compound; space group; system; functional; remark; result; experiment
GaAl3N4; Cm; Al vacancy, site 2a at 0.75 0 0.08, in the growth that favours it most; r²SCAN with HSE06 band edges; -; formation energy for E_F in the middle of the band gap 6.56 eV; -
Mn3Sn; P63/mmc; -; r²SCAN+D3; in the listed cell's axes, as a mean over any domains of the calculated Cmcm structure; "elastic stiffness constant C11 128 GPa; elastic stiffness constant C12 40.6 GPa; elastic stiffness constant C13 42.1 GPa; elastic stiffness constant C33 154 GPa; elastic stiffness constant C44 39.0 GPa; elastic stiffness constant C66 43.6 GPa"; C13 18.1 GPa (hexagonal kagome, antiferromagnetic, single crystal, 300 K, resonant ultrasound spectroscopy), C33 165.3 GPa (hexagonal kagome, antiferromagnetic, single crystal, 300 K, resonant ultrasound spectroscopy), C44 52 GPa (hexagonal kagome, antiferromagnetic, single crystal, 300 K, resonant ultrasound spectroscopy), C66 50.8 GPa (hexagonal kagome, antiferromagnetic, single crystal, 300 K, resonant ultrasound spectroscopy)
SnP2O6 (tin(II) metaphosphate); Cc, monoclinic; -; r2SCAN; -; "Sn phonon band center 112 cm^-1; P phonon band center 635 cm^-1; O phonon band center 511 cm^-1"; -
Zr2GeAs3; P-4m2, tetragonal; -; r2SCAN; -; "400–700 nm absorption cross section per volume of a sphere in water in the small-particle limit 10 μm²/μm³; 700–1350 nm absorption cross section per volume of a sphere in water in the small-particle limit 5.1 μm²/μm³"; -